Computed values

r²SCAN run on Ni2RhSb (I-4m2) finished: calculated Eg = 0.00 eV
r2SCANh run on pyrochlore Bi2Sn2O7 (Fd-3m) finished: calculated Eg = 3.81 eV [observed: Bi2Sn2O7 (phase not stated): optical gap 2.79 eV (powder, direct-transition Tauc plot, UV-vis diffuse reflectance)]
LDA run on Tl4PbTe3 (I4/mcm, #140) finished: calculated Eg = 0.00 eV [observed: band gap 0.19 eV (tetragonal, single crystal, ellipsometry / UV-vis diffuse reflectance)]
OFR2 run on Ni5Sn (C2/m) finished: calculated Eg = 0.00 eV